First-principles data

Ta4NbFe (C2/m) / PBEsol+DMFT / largest lasting magnetic moment of any d shell in the paramagnetic regime: 0.348 Bohr magnetons / instantaneous d-shell moment (maximum over sites): 1.793 Bohr magnetons / ratio of the quasiparticle effective mass to the band mass: 1.172
Zr5Si3 (I4/mcm) / r2SCAN / product of resistivity and electron mean free path along the least favourable axis: 24.9 ×10⁻¹⁶ Ω m²
SrTiAsF (P4/nmm) / r2SCAN / EFG tensor eigenvalue V_zz for F: 0.81 ×10²¹ V/m² / EFG asymmetry (F): 0.00
NaSr2IrO6 (P2_1/c), Mössbauer signal from 193Ir nuclei / r2SCAN / isomer shift (IS) at the Ir site relative to Ir metal: 1.77 mm/s
GeTa(PO4)3 (R3c) / r2SCAN / abs(C_Q) for Ta: 822 MHz / max. NQR freq. (Ta): 176 MHz / EFG tensor eigenvalue V_zz for P: -1.83 ×10²¹ V/m² / EFG asymmetry (P): 0.23
La3Pt4Al2 (C2/m) / r2SCAN / DOS(E_F): 0.74 per eV per atom
Na8VAs4 (Fd-3m) / r2SCAN / DOS(E_F): 0.17 per eV per atom
GeSi5 (P6_3mc), neutral V_{Ge}, 48-atom supercell / PBEsol (remark: doubtful: the cells may differ in a second way, such as a distortion that only some of them made, so their differences needn't come from the stated change) / average outward movement of the atoms coordinating the defect site: -0.339 angstrom / maximum atomic displacement in the host lattice: 0.401 angstrom
NiAs-type MgTe (P63/mmc) / TM / theoretical direct band gap: 2.443 eV [experiment: MgTe (F-43m): band gap 3.5 eV (quoted in the Experimental column of Table 1)]
AgCrTiS4 (I212121) / r2SCAN / C11: 124 GPa / C12: 58.6 GPa / C13: 69.5 GPa / C22: 127 GPa / C23: 74.4 GPa / C33: 108 GPa
InGaAl2O6 (C2/c), at a temperature of 300 K / r2SCAN / third-order force as a percentage of the second-order force for classical thermal displacements: 14 / % of heat-carrying phonon scattering from 4ph processes: 6 / coherences' conductivity κ_C as a percentage of total lattice thermal conductivity: 8
Fe2AlGe (P4/mmm) / r2SCAN / magnetic moment per atom: 0.08 μB/atom